Calculated properties

Crystal; Space group; System; Functional; Remark; Result; experiment
monoclinic Se2Br2; P21/c; -; r2SCAN+rVV10; -; "electron mass (at 4° from [10−1]) 0.38 m_e; electron mass (at 26° from [101]) 4.3 m_e; electron mass (along b) 6.5 m_e"; -
cubic SrTl(110)/orthorhombic SrSnO3(001) junction; -; -; r2SCAN+rVV10; -; "shortest distance across 2.47 Å; interface dipole -0.98 eV"; -
AcAl2; P6/mmm; -; r2SCAN; -; formation energy -0.47 eV/atom; -
tetragonal YOs2GeAs; I4mm; -; HSE03; -; calculated band gap 0.00 eV; -
Sc6P2Se3S; C2/m; -; r2SCAN; -; "elastic constant (C44) 88.3 GPa; elastic constant (C55) 56.2 GPa; elastic constant (C66) 49.9 GPa; elastic constant (C15) 16.7 GPa; elastic constant (C25) -9.2 GPa; elastic constant (C35) -8.0 GPa"; -
triclinic KHTe2O6F2; P1; -; derived from HSE06, and from the study of self-trapping (r2SCAN+rVV10, with the carrier's self-interaction removed), with any spin-orbit correction; -; calculated band gap, with any spin-orbit shift, less the depth of the self-trapped hole's level 1.17 eV; -
hexagonal AuIn6Sn2; P-62m; -; r2SCAN; -; "electrons per atom (filled shells, Au 5d) 9.6; band centre from the Fermi level (filled shells, Au 5d) -5.27 eV; electrons per atom (filled shells, In 5s) 1.4; band centre from the Fermi level (filled shells, In 5s) -4.66 eV; electrons per atom (filled shells, In 5p) 1.7; band centre from the Fermi level (filled shells, In 5p) -3.85 eV"; -
Mn2TaGa; Fm-3m; -; r2SCAN; -; formation energy -0.15 eV/atom; -
stannite Ag2ZnSnS4(103)/tetragonal CuInS2(103); -; -; r2SCAN+rVV10 with HSE06 band edges; -; "valence offset (film less substrate) -0.341 eV; conduction offset (film less substrate) -0.204 eV"; -
β-Cu2P2O7; C2/m; -; r2SCAN; -; "shear modulus 49.4 GPa; Young's modulus 128 GPa; Poisson ratio 0.29; density 4.12 g/cm³; hydrostatic bulk modulus 82.7 GPa; universal anisotropy index 3.9"; Cu2P2O7 (C2/c): density 4.15 g/cm³
tetragonal HfTi3Ru2; P4/mmm; 99Ru Mössbauer parameters; r2SCAN; -; "isomer shift against Ru metal (Ru) 0.03 mm/s; quadrupole coupling (Ru) -0.01 mm/s"; -
orthorhombic CuBe2BS4; Pnma; (1 0 1) surface plane; r2SCAN+rVV10; -; surface energy 0.61 J/m2; -
rhombohedral Na4Ho3YSe8; R-3m; -; HSE06; 4f levels left out; calculated band gap 2.64 eV; -
monoclinic C4O2S4; P21/c; scheme: MBD, parts: molecules; HSE06 without dispersion (on r2SCAN+rVV10's structures); -; lattice energy in HSE06 without a dispersion term -2.2 kJ/mol; -
BaAuSn3; I4mm; (001) surface, ending in half a plane of Ba over Sn; r2SCAN; -; work function 2.77 eV; -
orthorhombic BaErAgTe3; Cmcm; -; r2SCAN+rVV10; -; formation energy -1.47 eV/atom; -
CaMg4Ir; Pmma; -; r2SCAN; -; "elastic constant (C11) 61.8 GPa; elastic constant (C12) 34.7 GPa; elastic constant (C13) 30.8 GPa; elastic constant (C22) 81.2 GPa; elastic constant (C23) 31.1 GPa; elastic constant (C33) 71.2 GPa"; -
monoclinic C15H14N4O; P21; -; r2SCAN+rVV10; -; "electrons per atom (filled shells, N 2p) 3.2; band centre from the valence band top (filled shells, N 2p) -5.05 eV"; -
triclinic C16H11FO4; P-1; -; r2SCAN+rVV10; -; "electron density of states mass 4.3 m_e; effective density of conduction states at 300 K 2.3e+20 per cm³; distance to the next conduction band 0.07 eV; hole mass 10 m_e; hole density of states mass 9.0 m_e; effective density of valence states at 300 K 6.8e+20 per cm³"; -
cubic Gd2Zr2O7; Fd-3m; -; r2SCAN; -; Curie Weiss temperature -13 K; Curie-Weiss temperature -7.7 K
monoclinic C2H8N2; P21/c; under an applied pressure of 2 GPa; G0W0+BSE; -; "binding energy of the lowest direct exciton 0.786 eV; energy of the lowest bright exciton 6.750 eV; refractive index at 589 nm with excitons 1.641"; -
orthorhombic Al2TaC2; Immm; -; r2SCAN+SOC; -; density of states within about 0.2 eV of the Fermi level 0.350 states/eV per atom; -
rhombohedral Cs6NpO6; R-3; -; r2SCAN+U; -; "sizes of spin moments (with spin-orbit coupling, Np) 1.01 μB; net spin moment (with spin-orbit coupling) 0.95 μB per formula unit"; -
monoclinic CoFeSe4; P21/c; -; r2SCAN + spin-orbit coupling; -; orbital moments (spins along b, Co) 0.049 μB; -